| compound | symmetry | system | theory | result | measured |
|---|---|---|---|---|---|
| PdTe2 | P-3m1 | - | DFT-PBEsol | wavenumber of the lowest-lying optical phonon at the Brillouin zone centre (negative if imaginary) 81.06 1/cm; orientation-averaged linear thermal expansion coefficient α_L(300 K) 12.49 ×10⁻⁶ K⁻¹; average Grüneisen parameter at 300 K 1.485; C_P(T = 300 K) 74.79 J/(mol K); third-law entropy at 298.15 K 125.04 J/(mol K) | linear thermal expansion coefficient 12 10⁻⁶/K (Cd(OH)2 (C6) type, along a, 293 to 847 K, high-temperature X-ray diffraction), heat capacity 18.31 cal/(mol K) (298 K), standard entropy 30.25 cal/(mol K) (CdI2 type, 298.15 K, heat capacity calorimetry) |
| elpasolite Cs2LiLuCl6 | - | - | PBEsol, harmonic | harmonic lattice entropy at 298 K from PBEsol phonons 427 J/(mol K); lowest cell-doubling zone-boundary phonon frequency from PBEsol (imaginary frequencies given as negative) 34 1/cm; GGA-PBEsol frequency of the top Gamma-point phonon excluding the LO shift 284 1/cm; PBEsol mean phonon frequency ⟨ω⟩ 125 1/cm; PBEsol zero-point energy 23.3 meV atom⁻¹; ω_upper/ω_lower for the first phonon band gap (PBEsol, 1 if none) 1.07 | - |
| AlB2-type YB2 | P6/mmm | at 4 GPa | DFT-PBEsol | wavenumber of the lowest-lying optical phonon at the Brillouin zone centre (negative if imaginary) 365.9 1/cm; orientation-averaged linear thermal expansion coefficient α_L(300 K) 5.139 ×10⁻⁶ K⁻¹; α_⊥c(300 K) 4.308 ×10⁻⁶ K⁻¹; linear thermal expansivity along c at 300 K 6.801 ×10⁻⁶ K⁻¹; average Grüneisen parameter at 300 K 1.133; C_P(T = 300 K) 53.82 J/(mol K) | YB2 (AlB2 type, P6/mmm) at ambient pressure: linear thermal expansion coefficient 8.5 10⁻⁶/K (along c, 293 to 873 K); YB2 (P6/mmm) at ambient pressure: linear thermal expansion coefficient 9.4 10⁻⁶/K (in the basal plane, 300 to 900 K) |
| hexagonal MoAl5 | P6_322 | - | PBEsol, quasi-harmonic to first order, at constant pressure, with the electrons' part, if any | molar heat capacity C_p at 300 K using the PBEsol functional 134.4 J/(mol K) | - |
| monoclinic BaReO3Cl3 | Cm | - | a learned potential, harmonic, on a structure that the potential relaxed and DFT didn't | upper-to-lower edge frequency ratio of the lowest phonon band gap (machine-learning potential, 1 if no gap) 1.15; zero-point vibrational energy (ZPVE) from a machine-learning interatomic potential 51.0 meV atom⁻¹; vibrational contribution to the entropy at T = 298 K (ML potential) 249.6 J/(mol K) | - |
| defect chalcopyrite HgAl2Se4 | I-4 | - | PET-OMAD-S (machine-learned potential) | wavenumber of the lowest-lying optical phonon at the Brillouin zone centre (negative if imaginary) 47.97 1/cm; orientation-averaged linear thermal expansion coefficient α_L(300 K) 8.864 ×10⁻⁶ K⁻¹; average Grüneisen parameter at 300 K 0.622; C_P(T = 300 K) 161.91 J/(mol K); third-law entropy at 298.15 K 258.16 J/(mol K) | - |
| tetragonal GeP | P4/mmm | - | a learned potential, harmonic, at constant volume, on a structure that the potential relaxed and DFT didn't | lattice specific heat C_v at 298 K (harmonic phonons, ML potential) 45.6 J/(mol K) | GeP (C2/m): heat capacity 44.36 J/(mol K) (298.15 K, low-temperature calorimetry) |
| B2 YAu | - | - | DFT-PBEsol | orientation-averaged linear thermal expansion coefficient α_L(300 K) 13.46 ×10⁻⁶ K⁻¹; average Grüneisen parameter at 300 K 2.100; C_P(T = 300 K) 51.10 J/(mol K); third-law entropy at 298.15 K 101.94 J/(mol K) | - |
| orthorhombic BeB2C2 | Pmmn | - | PBEsol, quasi-harmonic to first order, at constant pressure, with the electrons' part, if any | molar heat capacity C_p at 300 K using the PBEsol functional 57.0 J/(mol K) | - |
| orthorhombic HfAl3 | Fmmm | - | PET-OMAD-S (machine-learned potential) | orientation-averaged linear thermal expansion coefficient α_L(300 K) 11.38 ×10⁻⁶ K⁻¹; average Grüneisen parameter at 300 K 1.601; C_P(T = 300 K) 91.80 J/(mol K); third-law entropy at 298.15 K 108.00 J/(mol K) | - |
| nitratine (NaNO3) | R-3c | - | PET-OMAD-S (machine-learned potential) | wavenumber of the lowest-lying optical phonon at the Brillouin zone centre (negative if imaginary) 72.39 1/cm; orientation-averaged linear thermal expansion coefficient α_L(300 K) 50.54 ×10⁻⁶ K⁻¹; average Grüneisen parameter at 300 K 1.851; C_P(T = 300 K) 89.90 J/(mol K); third-law entropy at 298.15 K 110.20 J/(mol K) | heat capacity 22.24 cal/(mol K) (II, 298 K), standard entropy 117 J/(mol K) (trigonal, 298 K) |
| cubic Sr | Fm-3m | - | DFT-PBEsol | orientation-averaged linear thermal expansion coefficient α_L(300 K) 21.44 ×10⁻⁶ K⁻¹; average Grüneisen parameter at 300 K 1.017; C_P(T = 300 K) 25.16 J/(mol K); third-law entropy at 298.15 K 52.65 J/(mol K) | linear thermal expansion coefficient 22 10⁻⁶/K, Grüneisen parameter 1, heat capacity 26.4 J/(mol K) (fcc), standard entropy 55 J/(mol K) (298 K) |
| pentlandite-type Co8RuS8 | - | - | PBEsol+DMFT at 600 K with a fixed double counting | share of the density of states projected onto magnetic ions at the poorer gap edge in dynamical mean-field theory (0 if there is no gap or a wide band sets it) 0.0 %; electronic heat capacity coefficient by DMFT 31 mJ/(mol K²) | - |
| tetragonal Tl2MgSnTe4 | I-42m | element: Tl | PBEsol, harmonic, at constant volume | PBEsol harmonic phonon heat capacity C_V at 298 K 195.2 J/(mol K) | - |
| ZnCo(PO4)(OH) | P-1 | - | harmonic phonons (r²SCAN+U, with PBEsol+U's Born charges) | S_vib (298 K, r2SCAN+U) 151.2 J/(mol K); lowest vibrational frequency among modes that double the unit cell (r2SCAN with Hubbard U, negative for an unstable mode) 37 1/cm; ω_upper/ω_lower of the lowest-lying phonon gap (r2SCAN+U, 1 if none) 1.06; ω_max(Γ) (r2SCAN+U, no LO-TO splitting) 3592 1/cm; frequency of the most unstable phonon mode from r²SCAN+U (negative, or 0 if all modes are stable) 0 1/cm; softest zone-centre optic mode frequency (r²SCAN+U, negative when imaginary) 87 1/cm | - |
| antifluorite Mg2Sn | Fm-3m | - | PET-OMAD-S (machine-learned potential) | wavenumber of the lowest-lying optical phonon at the Brillouin zone centre (negative if imaginary) 185.9 1/cm; orientation-averaged linear thermal expansion coefficient α_L(300 K) 17.49 ×10⁻⁶ K⁻¹; average Grüneisen parameter at 300 K 1.466; C_P(T = 300 K) 72.63 J/(mol K); third-law entropy at 298.15 K 107.37 J/(mol K) | linear thermal expansion coefficient 15 10⁻⁶/K (293 K), Grüneisen parameter 1.27 (high-temperature value, thermal expansion), heat capacity 72.5 J/(mol K) (300 K), standard entropy 101.5 J/(mol K) (298 K) |
| cubic TmMgZn2 | Fm-3m | - | PBEsol, quasi-harmonic to first order, at constant pressure, with the electrons' part, if any | molar heat capacity C_p at 300 K using the PBEsol functional 98.4 J/(mol K) | - |
| Rh | - | - | DFT-PBEsol | orientation-averaged linear thermal expansion coefficient α_L(300 K) 7.693 ×10⁻⁶ K⁻¹; average Grüneisen parameter at 300 K 2.293; C_P(T = 300 K) 24.68 J/(mol K); third-law entropy at 298.15 K 30.68 J/(mol K) | linear thermal expansion coefficient 8.28 10⁻⁶/K (cold worked), Grüneisen parameter 2.2 (fcc), heat capacity 25.5 J/(mol K) (293 K, listed as c_v), standard entropy 31.8 J/(mol K) (fcc, 298 K) |
| α-Ta2C | P-3m1 | at 6 GPa | PET-OMAD-S (machine-learned potential) | wavenumber of the lowest-lying optical phonon at the Brillouin zone centre (negative if imaginary) 121.8 1/cm; orientation-averaged linear thermal expansion coefficient α_L(300 K) 5.139 ×10⁻⁶ K⁻¹; α_⊥c(300 K) 5.548 ×10⁻⁶ K⁻¹; linear thermal expansivity along c at 300 K 4.321 ×10⁻⁶ K⁻¹; average Grüneisen parameter at 300 K 1.635; C_P(T = 300 K) 58.98 J/(mol K) | Ta2C (P-3m1) at ambient pressure: linear thermal expansion coefficient 7.8 10⁻⁶/K, heat capacity 60.95 J/(mol K) (298.15 K) |
| trigonal Li3SmSb2 | P-3m1 | - | PBEsol, harmonic, at constant volume | PBEsol harmonic phonon heat capacity C_V at 298 K 135.0 J/(mol K) | - |
| cubic antiperovskite Ca3NBi | - | - | PET-OMAD-S (machine-learned potential) | orientation-averaged linear thermal expansion coefficient α_L(300 K) 15.35 ×10⁻⁶ K⁻¹; average Grüneisen parameter at 300 K 1.590; C_P(T = 300 K) 116.60 J/(mol K); third-law entropy at 298.15 K 160.45 J/(mol K) | - |
| triclinic KSrCoF6 | P-1 | - | a learned potential, harmonic, at constant volume, on a structure that the potential relaxed and DFT didn't | lattice specific heat C_v at 298 K (harmonic phonons, ML potential) 190.8 J/(mol K) | - |
| MnP-type WP | Pnma | - | PET-OMAD, quasi-harmonic to first order, at constant pressure (on a structure that the potential relaxed and DFT didn't) | constant-pressure heat capacity at 300 K from a machine-learning potential 43.8 J/(mol K) | - |
| orthorhombic Sc3RuC4 | Immm | - | a learned potential, harmonic, at constant volume, on a structure that the potential relaxed and DFT didn't | lattice specific heat C_v at 298 K (harmonic phonons, ML potential) 143.2 J/(mol K) | - |
| tetragonal LaRhGe | I4_1md | - | PBEsol, harmonic | ω_upper/ω_lower for the first phonon band gap (PBEsol, 1 if none) 1.28; PBEsol zero-point energy 22.9 meV atom⁻¹; harmonic lattice entropy at 298 K from PBEsol phonons 127.5 J/(mol K) | - |
| triclinic PbMn2O3(CO3) | P1 | - | a learned potential, harmonic, on a structure that the potential relaxed and DFT didn't | upper-to-lower edge frequency ratio of the lowest phonon band gap (machine-learning potential, 1 if no gap) 1.02; zero-point vibrational energy (ZPVE) from a machine-learning interatomic potential 80.9 meV atom⁻¹; vibrational contribution to the entropy at T = 298 K (ML potential) 213 J/(mol K) | - |
| TaSb | P6/mmm | - | PET-OMAD, quasi-harmonic to first order, at constant pressure (on a structure that the potential relaxed and DFT didn't) | constant-pressure heat capacity at 300 K from a machine-learning potential 48.8 J/(mol K) | - |
| rock-salt MgS | Fm-3m | at 5 GPa | DFT-PBEsol | orientation-averaged linear thermal expansion coefficient α_L(300 K) 11.16 ×10⁻⁶ K⁻¹; average Grüneisen parameter at 300 K 1.488; C_P(T = 300 K) 44.72 J/(mol K); third-law entropy at 298.15 K 46.60 J/(mol K) | MgS (Fm-3m) at ambient pressure: heat capacity 45.6 J/(mol K) (298.15 K, evaluated compilation); MgS (cubic, Fm-3m) at ambient pressure: linear thermal expansion coefficient 14.6 10⁻⁶/K, standard entropy 50.3 J/(mol K) (298 K) |
| delta′-LiAl3 | - | - | PBEsol, quasi-harmonic to first order, at constant pressure, with the electrons' part, if any | molar heat capacity C_p at 300 K using the PBEsol functional 92.4 J/(mol K) | - |
| tetragonal TaSiSb | P4/nmm | - | PET-OMAD, quasi-harmonic to first order, at constant pressure (on a structure that the potential relaxed and DFT didn't) | constant-pressure heat capacity at 300 K from a machine-learning potential 69.3 J/(mol K) | - |
| MgPuO4 | Cmmm | - | harmonic phonons (r²SCAN, with PBE+U's Born charges) | r2SCAN vibrational entropy at 298 K 120.0 J/(mol K); min. cell-doubling phonon freq. (r2SCAN, imaginary as negative) 54 1/cm; highest zone-centre mode frequency from r²SCAN, neglecting LO–TO splitting 711 1/cm; centre of gravity of the r²SCAN vibrational density of states 337 1/cm; vibrational zero-point energy at the r²SCAN level 62.6 meV atom⁻¹; r2SCAN imaginary soft-mode frequency (most negative value, 0 if none) 0 1/cm | - |
| tetragonal BaMg2Au4 | I4/mmm | - | PBEsol, quasi-harmonic to first order, at constant pressure, with the electrons' part, if any | molar heat capacity C_p at 300 K using the PBEsol functional 178.5 J/(mol K) | - |